Simulation summary

AgCoIrF6 [P-31c], at 300 K | r2SCAN+U | κL along a in a single 100 nm grain 1.8 W/mK | intragrain lattice thermal conductivity along b for a grain size of 100 nm 1.8 W/mK | grain-interior phonon thermal conductivity parallel to c at 100 nm grain size 0.79 W/mK
Ca3MgSn2 [Ibam], at 300 K | r2SCAN | κph 2.1 W/mK | lattice contribution to thermal conductivity in the isotopically pure limit 2.1 W/mK | lattice thermal conductivity at a grain size of 100 nm 1.5 W/mK | lattice thermal diffusivity 1.6 mm²/s | ρc_v 1.30 MJ/(m³ K) | anharmonic phonon linewidth as a percentage of phonon frequency (weighted by heat capacity) 2.1
Mn23C6 [Fm-3m], substitutional B impurity at the C site (B(C)), 1 in 6 | PBEsol (remark: doubtful) | electronic density of states near the Fermi level (within about 0.4 eV) 1.135 states/eV per atom | electron spin polarization in an energy window around EF 5.93 % | M_tot per cell 11.51 μB | maximum spin magnetic moment on a single atom 1.543 μB
Sr3CaF8 [I4/mmm], n-type carriers | HSE06 with spin–orbit coupling | maximum power factor per unit relaxation time (PF/τ) at 300 K 3.1 ×10¹⁰ W/(m K² s) | maximum power factor per unit relaxation time (PF/τ) at 600 K 8.5 ×10¹⁰ W/(m K² s) | maximum power factor per unit relaxation time (PF/τ) at 900 K 15 ×10¹⁰ W/(m K² s)
Sm5Zn [C2/m] | r2SCAN | modulus of rigidity 24 GPa | modulus of elasticity in tension 59 GPa
orthorhombic MoF6(201) surface | r2SCAN+rVV10 | specific surface energy 0.1 J/m2
CaCu2O3 [Pmmn] | r2SCAN | B0 74 GPa
hexagonal diamond Si | mBJ | theoretical widest band gap in the vicinity of the Fermi level 1.119 eV | theoretical highest occupied to lowest unoccupied eigenvalue gap 1.119 eV [experiment: band gap 1.2 eV (4-layer polytype, optical transmission)]
Ge2TeSe [Pmc2_1], at 300 K | r2SCAN+rVV10 | cubic anharmonic force as a percentage of the harmonic force at classical thermal displacements 23 | four-phonon percentage of the total scattering rate of heat-carrying phonons 11 | off-diagonal contribution to lattice thermal conductivity in percent 8
MnCr2Se6 [C2/m] | r2SCAN+rVV10 | Se rms displacement from equilibrium along a, ⟨u_a²⟩^(1/2), at 298 K 0.097 Å | b-axis RMS displacement of Se at 298 K 0.091 Å | √⟨u_c²⟩ of Se at 298 K 0.101 Å
Ag4SnSiS2Te4 [Cm], +2.4% uniaxial strain along [010] | sX-LDA | theoretical band gap 0.6 eV
HfTiAl2 [P4/mmm] | HSE06 | Debye temperature ΘD from the average sound velocity 435.7 K